Crystal & Symmetry & System & Theory & Incompressibility [GPa] & measured \\
\hline
tetragonal Co$_{2}$PdGa$_{3}$ & #123 & - & r2SCAN & 174 & - \\
monoclinic Ca$_{2}$TiNbO$_{6}$ & #11 & - & r²SCAN+U & 167 & - \\
rhombohedral Nb$_{5}$C$_{4}$N & #160 & - & r2SCAN & 312 & - \\
cubic InTi$_{4}$NiSe$_{8}$ & #216 & on the lattice of InCr4NiSe8 & PBEsol & 103 & - \\
tetragonal Ba$_{2}$MgGa$_{4}$Ge$_{3}$ & #115 & - & r2SCAN & 50 & - \\
cubic Hf$_{3}$GeO$_{8}$ & #215 & - & r2SCAN & 248 & - \\
monoclinic MnCo$_{2}$Pt$_{8}$ & #12 & - & r2SCAN & 225 & - \\
zircon-type LuPO4 & I41/amd & - & LAK & 170 & bulk modulus 169.3 GPa (Hill average of elastic constants measured by Brillouin scattering) \\
monoclinic lithium metaplumbate (Li$_{2}$PbO$_{3}$) & #15 & - & r2SCAN & 84 & - \\
tetragonal RhCu$_{8}$ & #139 & - & r2SCAN & 175 & - \\
tetragonal GdZrCu$_{4}$Si$_{4}$ & #123 & - & r2SCAN & 138 & - \\
Ta2CoCu & I4/mmm & - & r2SCAN & 208 & - \\
monoclinic CuZr$_{8}$N$_{8}$S$_{5}$ & #10 & - & r2SCAN & 150 & - \\
rhombohedral Ga$_{2}$SnI$_{6}$ & #146 & - & SevenNet-0+D3(BJ) (machine-learned potential) & 14 & - \\
MnVO(PO4) & P-1 & - & r²SCAN+U & 90 & - \\
MgPt3Zn2 & P4/mmm & - & r2SCAN & 174 & - \\
trigonal Ta$_{2}$MoCo$_{8}$Ni & #156 & - & PET-OMat-S (machine-learned potential) & 198 & - \\
rhombohedral Pt$_{3}$Se$_{4}$ & #166 & - & r²SCAN+rVV10 & 68 & - \\
cubic Mn$_{2}$Pt$_{6}$B & #225 & - & r2SCAN & 217 & - \\
tetragonal CaAg$_{5}$Ga & #119 & - & PET-OMAD-S (machine-learned potential) & 81 & - \\
tetragonal Mg$_{4}$MnSe$_{5}$ & #82 & - & r²SCAN+rVV10 & 52 & - \\
CsCl-type ScIr & - & - & r2SCAN & 181 & - \\
tetragonal HfTa$_{2}$Si$_{2}$ & #127 & - & r2SCAN & 201 & - \\
monoclinic LaGaSe$_{3}$ & #12 & - & r²SCAN+rVV10 & 55 & - \\